{"compound": "Al2Ca3O6", "space_group": "I4/mmm, tetragonal", "method": "r²SCAN", "clamped-ion dielectric permittivity ε(∞)": 3.38, "ionic dielectric constant": 12.2, "index of refraction (n)": 1.84, "double refraction": 0.028, "reflectance in the transparent region below the gap": 0.087, "electronic contribution to the polarizability [Å³ per formula unit]": 13.3, "experimental value": "Al2Ca3O6 (Pa-3): refractive index 1.71 (at 589 nm, 298 K)"}
{"compound": "NbFeO4", "space_group": "C2/m, monoclinic", "method": "HSE", "clamped-ion dielectric permittivity ε(∞)": 4.70, "index of refraction (n)": 2.17, "double refraction": 0.093, "reflectance in the transparent region below the gap": 0.136, "electronic contribution to the polarizability [Å³ per formula unit]": 10.1}
{"compound": "Dy2O3", "space_group": "P-3m1", "method": "HSE", "clamped-ion dielectric permittivity ε(∞)": 3.97, "index of refraction (n)": 1.99, "double refraction": 0.041, "reflectance in the transparent region below the gap": 0.110, "electronic contribution to the polarizability [Å³ per formula unit]": 7.98, "experimental value": "Dy2O3 (Ia-3): electronic permittivity 3.42 (optical region, evaporated thin film); Dy2O3 (cubic, Ia-3): refractive index 1.9757 (single crystal, at 589 nm, 298 K)"}
{"compound": "Ag2Y2Te3S", "space_group": "Cm, monoclinic", "method": "r2SCAN and r2SCAN+rVV10", "clamped-ion dielectric permittivity ε(∞)": 9.42, "ionic dielectric constant": 9.37, "index of refraction (n)": 3.07, "double refraction": 0.114, "reflectance in the transparent region below the gap": 0.258, "electronic contribution to the polarizability [Å³ per formula unit]": 38.3}
{"compound": "MgIn2F4", "space_group": "C2/c", "method": "HSE", "clamped-ion dielectric permittivity ε(∞)": 4.29, "index of refraction (n)": 2.07, "double refraction": 0.321, "reflectance in the transparent region below the gap": 0.122, "electronic contribution to the polarizability [Å³ per formula unit]": 14.5}
{"compound": "AgNi2GaF8", "space_group": "Cmmm", "method": "HSE", "clamped-ion dielectric permittivity ε(∞)": 2.43, "index of refraction (n)": 1.56, "double refraction": 0.043, "reflectance in the transparent region below the gap": 0.048, "electronic contribution to the polarizability [Å³ per formula unit]": 11.3}
{"compound": "BaSn3Te4", "space_group": "Cmmm", "method": "HSE", "clamped-ion dielectric permittivity ε(∞)": 20.1, "index of refraction (n)": 4.48, "double refraction": 0.162, "reflectance in the transparent region below the gap": 0.403, "electronic contribution to the polarizability [Å³ per formula unit]": 57.4}
{"compound": "PtBiSbO6", "space_group": "P-31c, trigonal", "method": "HSE", "clamped-ion dielectric permittivity ε(∞)": 5.41, "index of refraction (n)": 2.33, "double refraction": 0.128, "reflectance in the transparent region below the gap": 0.159, "electronic contribution to the polarizability [Å³ per formula unit]": 17.1}
{"compound": "Cs3HSe2O8", "space_group": "C2/m", "method": "r²SCAN", "remark": "has imaginary modes", "clamped-ion dielectric permittivity ε(∞)": 2.52, "index of refraction (n)": 1.59, "double refraction": 0.046, "reflectance in the transparent region below the gap": 0.052, "electronic contribution to the polarizability [Å³ per formula unit]": 22.0, "wavenumber of the highest-lying longitudinal polar phonon [cm^-1]": 1556}
{"compound": "TeO2", "space_group": "P-1, triclinic", "method": "r²SCAN", "clamped-ion dielectric permittivity ε(∞)": 4.61, "ionic dielectric constant": 14.4, "index of refraction (n)": 2.15, "double refraction": 0.412, "reflectance in the transparent region below the gap": 0.133, "electronic contribution to the polarizability [Å³ per formula unit]": 6.17, "experimental value": "TeO2 (alpha, tetragonal paratellurite, P41212): electronic permittivity 5.38 (single crystal, along c, 300 K, FT-IR reflectance); TeO2 (phase not stated): refractive index 2.26 (single crystal, at 630 nm, anomalous Bragg diffraction geometry); TeO2 (tellurite, Pbca): size of the birefringence 0.35 (single crystal, at 671 nm)"}
{"compound": "PtRuZr2Sb2", "space_group": "I-42d, tetragonal", "method": "r²SCAN", "clamped-ion dielectric permittivity ε(∞)": 16.0, "ionic dielectric constant": 7.44, "index of refraction (n)": 4.01, "double refraction": 0.004, "reflectance in the transparent region below the gap": 0.361, "electronic contribution to the polarizability [Å³ per formula unit]": 25.4}
{"compound": "Mg4TeSe3", "space_group": "R3m, rhombohedral", "method": "r2SCAN and r2SCAN+rVV10", "clamped-ion dielectric permittivity ε(∞)": 4.48, "ionic dielectric constant": 2.40, "index of refraction (n)": 2.12, "double refraction": 0.006, "reflectance in the transparent region below the gap": 0.128, "electronic contribution to the polarizability [Å³ per formula unit]": 28.5}
{"compound": "B3O2F5", "space_group": "P2_1/c, monoclinic", "method": "r²SCAN", "clamped-ion dielectric permittivity ε(∞)": 1.86, "wavenumber of the lowest optical phonon at the Γ point [cm^-1]": 8, "highest zone-centre phonon wavenumber with the longitudinal-optical (LO) correction [cm^-1]": 1495}
{"compound": "Ta2SrBaO7", "space_group": "Immm, orthorhombic", "method": "HSE", "clamped-ion dielectric permittivity ε(∞)": 4.00, "index of refraction (n)": 2.00, "double refraction": 0.056, "reflectance in the transparent region below the gap": 0.111, "electronic contribution to the polarizability [Å³ per formula unit]": 19.0}
{"compound": "HgZn2S3", "space_group": "Fdd2", "method": "r2SCANh", "clamped-ion dielectric permittivity ε(∞)": 5.97, "wavenumber of the lowest optical phonon at the Γ point [cm^-1]": 33, "highest zone-centre phonon wavenumber with the longitudinal-optical (LO) correction [cm^-1]": 341}
{"compound": "In2Ag2SeS3", "space_group": "C2, monoclinic", "method": "r2SCAN and r2SCAN+rVV10", "clamped-ion dielectric permittivity ε(∞)": 7.02, "ionic dielectric constant": 3.03, "index of refraction (n)": 2.65, "double refraction": 0.050, "reflectance in the transparent region below the gap": 0.204, "electronic contribution to the polarizability [Å³ per formula unit]": 31.9}